Computed values

compound; symmetry; case; functional; remark; result; experiment
La3MgBi5; P63/mcm; neutral La vacancy, La-rich; r2SCAN+rVV10; -; formation energy 4.0 eV; -
Hg3S2Se; Cc; -; Stillinger-Weber (force field); -; "shear modulus (Hill average) 22.23 GPa; Young's modulus (Hill average) 59.61 GPa; Poisson's ratio (Hill average) 0.341; longitudinal speed of sound in a polycrystal 3.411 km/s; transverse speed of sound in a polycrystal 1.677 km/s; elastic Debye temperature 189.1 K"; -
Ir2TaSi; Cmcm; -; r2SCAN; -; "nearest neighbours (Ir–Si) 2.37 Å; nearest neighbours (Ta–Si) 2.64 Å"; -
Sr4GaON3; Pbca; -; r2SCAN; -; "electron density of states mass 0.31 m_e; effective density of conduction states at 300 K 4.3e+18 per cm³; distance to the next conduction band 0.23 eV; hole mass 1.0 m_e; hole density of states mass 2.5 m_e; effective density of valence states at 300 K 1e+20 per cm³"; -
Ca6VO8; I4/mmm; -; HSE06; -; "electronic permittivity 3.43; refractive index 1.85; birefringence 0.012; reflectance below the gap 0.089; electronic polarisability 22.2 Å³ per formula unit"; -
CuHg2AsI2; I-42d; temperature: 600; PET-MAD, anharmonic (SCPH), on a structure that the potential relaxed and DFT didn't; -; "lowest static frequency in the superlattice at 600 K by SCPH in a learned potential -6 cm⁻¹; static frequency of the softest mode that doubles the cell at 600 K by SCPH in a learned potential -6 cm⁻¹; static frequency of the lowest optical mode at Γ at 600 K by SCPH in a learned potential 15 cm⁻¹; static frequency of the lowest optical mode at Γ, if it's polar, at 600 K by SCPH in a learned potential 15 cm⁻¹; anharmonicity σ, with zero-point motion, at 600 K by SCPH in a learned potential 0.48; volume at 600 K by SCPH in a learned potential 32.87 Å³ per atom"; -
In2PdHg2Cl8; C2/m; -; rVV10; doubtful; hole mass (harmonic mean over directions) 1.194 m_e; -
Pd9CuAl2; P4/mmm; -; r2SCAN; -; "absorption of a small sphere in water (400 to 700 nm) 17 μm²/μm³; absorption of a small sphere in water (700 to 1350 nm) 4.4 μm²/μm³"; -
RbGa3(SeO3)2F6; P6_3mc; -; r2SCAN; -; "electrons per atom (filled shells, Se 4p) 2.1; band centre from the valence band top (filled shells, Se 4p) -3.95 eV; electrons per atom (filled shells, O 2p) 4.9; band centre from the valence band top (filled shells, O 2p) -1.98 eV; electrons per atom (filled shells, F 2p) 5.6; band centre from the valence band top (filled shells, F 2p) -3.35 eV"; -
CuAu-ordered GaP0.5As0.5; P-4m2; -; r2SCAN; -; computed smallest direct gap 1.544 eV; GaP0.5As0.5 (alloy, F-43m): smallest direct gap 2.04 eV (polycrystal, 1e+17 carriers per cm³, 300 K, electroreflectance)
PrRh3B; Pm-3m; -; r2SCAN; 4f moments left out; "log moment slope with log volume 4.80; hydrostatic bulk modulus 181 GPa"; -
GaB2N2P; I-4m2; (110) biaxial strain, ε∥ = -1.5%, ε⊥ = 0; DD-r2SCANH; -; computed band gap 1.9 eV; -
calcite-type VBO3; R-3c; -; r2SCAN+U; -; "density 4.05 g/cm³; energy above competing phases -41 meV/atom"; -
IrCuAg; P4/nmm; -; r2SCAN; -; "interband ε2 (3 eV) 13; interband ε2 (5 eV) 5.5"; -
CaAuLi; Imm2; fixed CaAuAg cell; PBEsol; -; lowest optical phonon at the zone centre (negative if imaginary) 47.62 cm⁻¹; -
qatranaite (CaZn2(OH)6·2H2O); -; -; HSE06; -; "computed least direct gap 5.47 eV; computed band gap with spin-orbit coupling 5.47 eV"; -
CuAuSb2; Amm2; -; r2SCAN; -; "electrons per atom (filled shells, Sb 5p) 3.4; band centre from the Fermi level (filled shells, Sb 5p) -3.36 eV"; -
La2YCoIn; P4/mmm; -; r2SCAN; -; "unscreened plasma energy of free electrons 3.70 eV; least unscreened plasma energy over polarisations 2.78 eV; lowest plasmon 11.32 eV; sunlight absorbed by an opaque piece 43 %; daylight through a 10 nm film 28 %; width of hyperbolic range 0.00 eV"; -
TaAgAu(101) slab; P4/nmm; terminated by TaAg over 2 Au; r2SCAN; -; "outer atoms move out from slab middle (Ag) -0.04 Å; outer atoms move out from slab middle (Ta) -0.32 Å"; -
Sc2Ti2WIn; P4/mmm; -; PBEsol; -; computed band gap 0.0 eV; -
Zn2Ti3O8; R-3m; -; r2SCAN; -; "quadrupole coupling size (Ti) 42.8 MHz; highest NQR line (Ti) 9.10 MHz"; -
P4/nmm InBi(102) on C2/c Nb2O5(100); -; -; r2SCAN+rVV10; this method failed a lab check: work of separation; work of separation 0.37 J/m²; -
InGaZrBr6; P-31c; -; r2SCAN+rVV10; -; computed least direct gap 1.85 eV; -
B2 RuAl; -; -3.6% [001] uniaxial strain, lateral dimensions fixed; PBEsol; -; "resistivity from phonons at 300 K (in the basal plane) 5.946 μΩ cm; resistivity from phonons at 300 K (along c) 5.686 μΩ cm; electron-phonon coupling constant λ 0.344; electrons' mean free path at 300 K 9.894 nm"; unstrained RuAl (Pm-3m): resistivity 14.3 μΩ cm (polycrystal, 300 K, van der Pauw)